First-principles data

formula; symmetry; system; expt.; method; remark; result
Ba3P2Se8; P21/c; Pm on Ba's site, site 4e at 0.08 0.01 0.15; -; r²SCAN+rVV10 with HSE06 band edges; "further charges may be stable; 4f levels left out"; "(+1/-1) transition level above the valence band 1.74 eV; (+1/-1) transition level below the conduction band 0.29 eV"
rhombohedral BeHg4S4Se; R3m, No. 160; -; -; DFT-PBEsol; -; enthalpy of formation -0.27 eV/atom
cubic Gd4PdGa12; Im-3m, No. 229; -; -; DFT (r2SCAN); -; "Fermi-level DOS projected onto Gd 5d orbitals (per eV per Gd atom) 0.23; Fermi-level DOS projected onto Gd 4f orbitals (per eV per Gd atom) 0.037; Fermi-level DOS projected onto Pd 4d orbitals (per eV per Pd atom) 0.082; Fermi-level DOS projected onto Ga 4s orbitals (per eV per Ga atom) 0.044; Fermi-level DOS projected onto Ga 4p orbitals (per eV per Ga atom) 0.13"
orthorhombic CoNiAgCu; Pmm2, No. 25; -; -; r²SCAN+rVV10; -; enthalpy of formation 0.27 eV/atom
monoclinic Ca5PaN5; C2/m, No. 12; -; -; r²SCAN shifted to the HSE06 gap; -; "refractive index n at 8° from [100] (λ = 589 nm) 2.36; nb(589 nm) 2.76; refractive index (589 nm, nearly ⊥ ab plane) 2.78"
trigonal Li2Ni3Zn4; P-3m1, No. 164; (10-11) facet, non-spin-polarized; -; DFT (r2SCAN); -; surface energy per unit area 1.26 J m-2
AgCdGaTe3; Cc; -; -; DFT-PBEsol; doubtful: it relaxed to a cell whose proportions differ from the given one's by over 8%; atomic volume 31.2 Å³/atom
perovskite RbVF3; -; -; -; r²SCAN+U; -; "Vzz at the Rb nucleus 0.00 ×10²¹ V/m²; Vzz at the V nucleus 0.00 ×10²¹ V/m²; Vzz at the F nucleus 7.49 ×10²¹ V/m²; asymmetry parameter η of the F EFG tensor 0.00"
tetragonal Sc4ZrFe5; P4/mmm, No. 123; pressurized to 6 GPa; -; PET-OMat-S (machine-learned potential); -; "second-order elastic constant C44 42.82 GPa; ν (Hill average) 0.356; polycrystalline P-wave velocity 6.001 km s⁻¹; vt (polycrystal) 2.841 km s⁻¹; θD^el 388.8 K"
orthorhombic SrZn2O3; Immm, No. 71; -; -; DFT (r2SCAN); -; "density-of-states mass of conduction electrons 0.31 m₀; effective density of states for electrons at T = 300 K 4.2e+18 per cm³; E_CB2 − E_CB1 2.90 eV; effective mass (holes) 1.2 m₀; density of states effective mass of holes 3.5 m₀; valence-band effective DOS at 300 K 1.6e+20 per cm³"
Sr(111) deposited on β-gallia-type Ga2O3(100); -; -; -; r²SCAN+rVV10 with HSE06 band edges; -; Ec − EF at the interface -0.31 eV
monoclinic NiP2; C2/c, No. 15; -; formation enthalpy -129 kJ/mol (powder, thermochemical tables); PBE0; -; enthalpy of formation -0.51 eV/atom
tetragonal CrFe2GaC; P4/mmm, No. 123; -; -; DFT (r2SCAN); -; "cell length a 3.795 angstrom; unit cell dimension c 3.975 angstrom; mass density 7.118 g/cm^3; avg. NN distance rNN 2.073 angstrom; mean separation ⟨d⟩ between iron and its 2 closest neighbors 1.898 angstrom"
orthorhombic MgCd2S3; Cmc21, No. 36; -; -; hybrid DFT (HSE06); -; "computed smallest direct gap 2.93 eV; mass density 3.90 g/cm^3; formation energy with respect to competing phases 5 meV/atom"
monoclinic AgGaTeSe; Cc, No. 9; antisite gallium on the silver sublattice (Ga_{Ag}), at the chemical potential limit most favorable to the defect; -; r²SCAN+rVV10 with HSE06 band edges; further charges may be stable; "formation energy in the +2 charge state with the Fermi level at the valence band maximum 0.03 eV; formation energy in the +1 charge state with the Fermi level at the valence band maximum 0.79 eV; formation energy in the 0 charge state with the Fermi level at the valence band maximum 1.47 eV"
tetragonal Ni16CuSn3GePTeSe; I4mm, No. 107; -; -; DFT (r2SCAN); -; "mass density 8.86 g/cm^3; formation energy with respect to competing phases 23 meV/atom; cohesive energy Ec 4.40 eV/atom; Fermi-level density of states 0.43 per eV per atom"